Computed values

PdNb2Ti (P4mm, no. 99) by r2SCAN => modulus of the palladium nuclear quadrupole coupling e²Qq/h 137 MHz, frequency of the uppermost Pd NQR line 41.2 MHz
Ag3SbS4 (Pmn21) by r2SCAN => high-frequency relative permittivity 7.95, lattice contribution to the permittivity ε_latt 2.54, n 2.82, double refraction 0.047, below-gap reflectance 0.227, electronic polarizability αe 32.3 Å³ per formula unit
Cd2Sn2STe2Se (Pm, no. 6), on the lattice of Sn2Ge2STe2Se by r2SCAN+rVV10 (remark: without LO-TO splitting) => ω_max(Γ) 213 cm⁻¹
Al3ScC3 (Pnma, no. 62) by HSE06, on r2SCAN's cells => HSE06 band gap volume deformation potential 0.79 eV, HSE06 gap pressure coefficient ∂Eg/∂p -4.5 meV per GPa
Sr6As2PCl3 (C2/m) by HSE06 => computed electronic band gap 2.0 eV
Ni2NbTaTi2Ge10 (I4/mmm, no. 139) by PBEsol => computed electronic band gap 0.0 eV
Y3Ir7Zn2 (R-3m) by r2SCAN => D(EF) 0.64 per eV per atom
fergusonite NbLuO4, +2% biaxial strain in the (001) plane, other dimensions held by PET-MAD-S 1.6 (machine-learned potential) (remark: without LO-TO splitting) => ω_max(Γ) 741 cm⁻¹
Mg0.5Zn0.5SiN2 (Pna21, no. 33), chemically disordered alloy by r2SCAN => mixing energy -1.0 meV atom⁻¹, interaction parameter of mixing Ω_mix -0.016 eV per shared site, ρ 4.02 g cm⁻³, relative volume deviation from Vegard's law 0.0 %
Pd2Mg4Y (P42/mnm, no. 136) by r2SCAN => imaginary part of the interband dielectric function at 3 eV 6.8, imaginary part of the interband dielectric function at 5 eV 4.0
SiP2O6F2 (P-3, no. 147), -1.5% biaxial strain in the (0001) plane by HLE16 => effective mass of electrons 0.91 m_e
ScGeTaO6 (P42nm, no. 102), neutral V_Ta, Ta-rich by r2SCAN => formation energy before geometry optimization 19.11 eV, ΔM_tot 1 Bohr magnetons
NbHf2Se2Te4 (P3m1, no. 156), neutral V_Te (site 4 of 4), 36-atom cell, from the pure elements by optB88-vdW (remark: doubtful: it includes the strain energy of another functional's geometry) => formation energy E_f 3.0 eV
Ga2PdRhSc4 (R-3m, no. 166) by r2SCAN => EFG Vzz (Ga) 0.20 ×10²¹ V/m², EFG asymmetry parameter η at the Ga site 0.00, modulus of the gallium nuclear quadrupole coupling e²Qq/h 0.834 MHz, frequency of the uppermost Ga NQR line 0.417 MHz
VCuRb2I6 (C2, no. 5) by r2SCAN+U+rVV10 => μ_Cu -0.06 Bohr magnetons, μ_V 2.07 Bohr magnetons
SrS2 (C2/c, no. 15) by r2SCAN+rVV10 => m*_DOS (electrons) 2.0 m_e, NC (300 K) 7.3e+19 cm⁻³, energy offset of the second conduction band from the first 0.17 eV, effective mass of a hole (m*h) 1.3 m_e, effective hole mass for density of states calculations 3.3 m_e, NV (300 K) 1.5e+20 cm⁻³
ZrHfCa2O6 (P21/c, no. 14), hole carriers by HSE06+SOC => Seebeck coefficient (1e+18 cm⁻³ doping, 900 K) 854 uV/K, Seebeck coefficient (1e+19 cm⁻³ doping, 900 K) 656 uV/K, Seebeck coefficient (1e+20 cm⁻³ doping, 900 K) 459 uV/K, Seebeck coefficient (1e+21 cm⁻³ doping, 900 K) 271 uV/K
Mg3BN3 (P4/mmm, no. 123), hole trapped by its own lattice distortion by r2SCAN => E_trap 0.22 eV, energy level above the valence band maximum 0.72 eV, distortion energy E_dist 0.50 eV
HfO2 (Pbcn, no. 60) by r2SCAN => volume per atom 12 Å3/atom [lab value: HfO2 (P21/c): volume = 11.53 Å³/atom (diffraction)]
AuLa4Ge (Pnma, no. 62) by r2SCAN => PDOS(EF) of lanthanum 5d orbitals per eV per atom of La 0.75, PDOS(EF) of lanthanum 4f orbitals per eV per atom of La 0.083, PDOS(EF) of gold 5d orbitals per eV per atom of Au 0.066, PDOS(EF) of germanium 4s orbitals per eV per atom of Ge 0.017, PDOS(EF) of germanium 4p orbitals per eV per atom of Ge 0.19
SnSr2O4 (Cmce, no. 64), V_O, site 8f at 0 0.16 0.05 by r2SCAN with HSE06 band edges (remark: further charges may be stable) => (+2/0) CTL above the VBM 3.02 eV, (+2/0) CTL below the CBM 1.58 eV
Ti3HfN2 (Amm2, no. 38) by r2SCAN => C11 438 GPa, C12 103 GPa, C13 114 GPa, C22 388 GPa, C23 108 GPa, C33 413 GPa
Bi4As2TeSe3 (Cm, no. 8) by HISS => computed electronic band gap 0.5 eV
AlIn2N3 (P63mc, no. 186) by DSH => computed largest spacing between adjacent energy levels near the Fermi level 1.812 eV, computed E_LUMO − E_HOMO 1.812 eV
NZP-type BaZr4P6O24(0001) surface, top layer Zr, then 3 O, from the bulk band edges by r2SCAN => CBM depth below vacuum 3.4 eV
AuSO4 (P-1, no. 2) by r2SCAN+rVV10 => bulk modulus divided by modulus of rigidity 2.26, P-wave velocity VP 2.69 km/s, transverse elastic wave velocity vt 1.42 km/s, Debye sound velocity vD 1.58 km/s, TD 195 K, minimal lattice thermal conductivity (k_min) 0.53 W/(m·K)
Ir8Cr (I4/mmm, no. 139) by r2SCAN => compression modulus 344 GPa
PdAu2 (Fmmm) by PBEsol+DMFT => computed electronic band gap 0.0 eV
La12Ni6Ga (Im-3) by r2SCAN => compression modulus 40 GPa
Ga4AsP3 (P-43m, no. 215) by DD-RSH-CAM with spin-orbit coupling => computed smallest vertical gap relative to the band gap Eg, both from DD-RSH-CAM 0.00 eV
Cs3Fe2F9 (P63/mmc), at 300 K by r2SCAN+U => cubic anharmonic force as a percentage of the harmonic force at classical thermal displacements 26, four-phonon share of heat-carrying phonon scattering in per cent 18, tunnelling contribution as a percentage of thermal conductivity 23
VO2 (Pca21), (100) surface, ending in O over O and V, from the bulk band edges by HSE06 => CBM depth below vacuum 6.6 eV